DFT results

(110) Cr1 Fe4 Mn3 Ti3 Zr1 surface (space group Pm) | r2SCAN | γ_surf: 2.43 J/m²
Cd1 Ni2 Pd9 Te2 (space group P4/mmm), double counting: fixed, bands: pbesol, kelvin: 600 | PBEsol+DMFT at 600 K with a fixed double counting | smaller of the magnetic-ion shares of the valence and conduction band edge states in DMFT, taken as 0 when no gap exists or a wide band sets it: 0.00 %
LiZn2ScSe4 (space group I-42m), on the lattice of LiZn2GaSe4 | r2SCAN (remark: without LO-TO splitting) | highest-frequency Γ mode without LO–TO splitting: 398 cm⁻¹
Fe1 Pd1 Sb4 (space group P2_12_12) | r2SCAN | shear modulus of elasticity: 52 GPa | Young's modulus E: 129 GPa
Cr1 Mg1 N1 O1 (space group P4/mmm) | r2SCAN | imaginary part of the interband dielectric function at 0.5 eV: 3.6 | imaginary part of the interband dielectric function at 0.75 eV: 2.1 | imaginary part of the interband dielectric function at 1 eV: 1.8 | imaginary part of the interband dielectric function at 1.25 eV: 2.3 | imaginary part of the interband dielectric function at 1.5 eV: 1.8 | imaginary part of the interband dielectric function at 2 eV: 2.1
Al1 Nb2 V3 (space group R-3m), -2.4% biaxial strain in the (11-20) plane | r2SCAN | density of electronic states g(E) within roughly 0.2 eV on either side of the Fermi level: 0.988 states/eV per atom | E(ε) − E(0): 15.13 meV atom⁻¹ | half-trace of the in-plane stress tensor (compression negative): -6.968 GPa
Cl4 I2 La1 Y1 (space group C2) | HSE06 | formation enthalpy: -2.25 eV per atom
Co1 Na1 O4 P1 (space group P2_1/c), at 300 K | r²SCAN+U | median velocity of the phonons responsible for heat conduction: 2.5 km s⁻¹
CaGa2Se4 (space group Fddd) | r2SCAN | n-type DOS effective mass: 1.0 m0 | conduction band effective density of states Nc at 300 K: 2.5e+19 per cm³ | energy of the next conduction band above the lowest one: 0.17 eV | hole effective mass mh*: 0.85 m0 | density-of-states mass md* for holes: 1.6 m0 | valence-band effective DOS at 300 K: 5.2e+19 per cm³
BaCl2·2H2O (space group P21/c), holes | HSE06 + spin-orbit coupling (remark: The holes are so heavy that they may hop rather than move in bands, which the calculation assumes) | S (900 K, doping 1e+18 cm⁻³): 824 uV/K | S (900 K, doping 1e+19 cm⁻³): 626 uV/K | S (900 K, doping 1e+20 cm⁻³): 428 uV/K | S (900 K, doping 1e+21 cm⁻³): 233 uV/K
Au1 Li1 S1 (space group Fddd) | r2SCAN | electron effective mass along [010]: 0.18 m0 | me*[001]: 0.20 m0 | effective mass of electrons along the crystallographic a axis: 0.43 m0
orthorhombic GeS(100)/cubic SnTe(100) | r²SCAN+rVV10 | work of separation (WoS): 0.43 J/m² | minimum atom–atom distance between film and substrate: 3.40 Å | interface dipole Δ: 0.00 eV
CaAl (space group Cmcm) | r2SCAN | density of states at the Fermi level: 0.44 per eV per atom
kesterite AgCuZnSnSe4, at 300 K | r²SCAN+rVV10 | median mean free path of heat-carrying phonons: 67 nm | median velocity of the phonons responsible for heat conduction: 1.8 km s⁻¹ | median phonon scattering time for heat-carrying modes: 38 ps
Y3O4Br (space group Cmcm), C on O's site, site 8f at 0 0.27 0.09 | HSE06 (remark: further charges may be stable) | charge-state transition level (+4/+3) referenced to the VBM: 1.16 eV | charge-state transition level (+4/+3) under the CBM: 4.61 eV | charge-state transition level (+3/+2) referenced to the VBM: 1.95 eV | charge-state transition level (+3/+2) under the CBM: 3.82 eV | charge-state transition level (+2/+1) referenced to the VBM: 2.54 eV | charge-state transition level (+2/+1) under the CBM: 3.23 eV
O5 Pb1 Ti2 (space group Pmmn) | WC | volume: 13.2 Å³/atom
I-42d CdGeAs2(110) on I-42d AgInSe2(110) | r²SCAN+rVV10 (remark: not checked against measurements) | valence band discontinuity ΔEv (positive if higher in CdGeAs2): 0.36 eV | conduction band discontinuity ΔEc (positive if higher in CdGeAs2): 0.13 eV
Cu1 Gd1 K1 O3 (space group C2/m) | r²SCAN+U+rVV10 | mass density: 6.01 g/cm^3 | decomposition energy ΔEd (compound minus competing phases): -18 meV atom⁻¹
F1 O5 V3 (space group P-1) | r²SCAN+U | average Bader volume of V: 7.3 Å^3 | average Bader volume of O: 11.9 Å^3 | average Bader volume of F: 10.8 Å^3
Ca2 Cr1 O6 Ta1 (space group C2/m) | r2SCAN | largest local spin magnetic moment μ_spin: 2.788 Bohr magnetons
Al4 Rh5 Zr1 (space group P4/mmm) | PBEsol | softest optical mode frequency at q = 0 (negative if unstable): 66.63 cm⁻¹
Fe5Nb(PO4)6 (space group P1) | r²SCAN+U | electric field gradient (EFG) Vzz at niobium nuclei: 1.72 ×10²¹ V/m² | asymmetry parameter η of the Nb EFG tensor: 0.57 | absolute value of eQV_zz/h at the niobium nucleus: 13.3 MHz | highest ν_NQR(Nb): 2.16 MHz
ordered Ba0.2Sr0.8S (space group Immm) | r²SCAN+rVV10 | rms atomic displacement of barium per Cartesian direction at 0 K: 0.038 Å | rms atomic displacement of strontium per Cartesian direction at 0 K: 0.043 Å | rms atomic displacement of sulfur per Cartesian direction at 0 K: 0.054 Å
CdSe (space group P42/mnm) | r²SCAN and r²SCAN+rVV10 (remark: has imaginary modes) | total (electronic + ionic) dielectric constant: 9.2 [measured: CdSe (P63mc): static permittivity = 9.7]
Ba1 O4 Si1 Sr1 (space group Pnma) | r²SCAN+U, at the ground state's structure | estimated EC − E_5d(Ce³⁺): 1.65 eV
In1 Sb1 (space group R-3m) | SevenNet-0 (machine-learned potential) (remark: without LO-TO splitting) | highest-frequency Γ mode without LO–TO splitting: 49 cm⁻¹ [measured: In1 Sb1 (F-43m): highest zone-centre phonon = 184.8 cm⁻¹]
Ag1 Br6 K1 Sc1 (space group C2) | HSE06 | max abs(m) in Ag atomic spheres: 0.33 Bohr magnetons | max abs(m) in Br atomic spheres: 0.13 Bohr magnetons
YAgAu2Ga2 (space group P-3m1) | r2SCAN | width of the hyperbolic frequency range: 0.00 eV | average interband ε₂ between 800 and 2500 nm: 37
Cl1 Cs1 H1 Rb1 (space group R3m) | r²SCAN+rVV10 | hole effective mass in the ab plane: 7.3 m0 | hole effective mass along the c axis: 44 m0
Mn2 S6 V1 (space group C2/m), at 300 K | r²SCAN+rVV10 (remark: metallic, and in good metals electrons carry most of the heat; the lattice part leaves out scattering by electrons, so may be too high) | phonon thermal conductivity (κph): 4.4 W m-1 K-1 | kL (no isotope scattering): 4.4 W m-1 K-1 | lattice thermal conductivity κL for 100 nm grains: 2.8 W m-1 K-1 | lattice component of thermal diffusivity: 2.2 mm²/s | isochoric volumetric heat capacity: 2.01 MJ/(m³ K) | anharmonic linewidth/frequency (heat-capacity-weighted, %): 6.1
As2 La1 Pd5 (space group Immm) | r2SCAN | density of states at the Fermi level: 0.56 per eV per atom
Br6 K2 Mn1 (space group P2_1/c) | HSE06 | calculated Eg^dir: 0.90 eV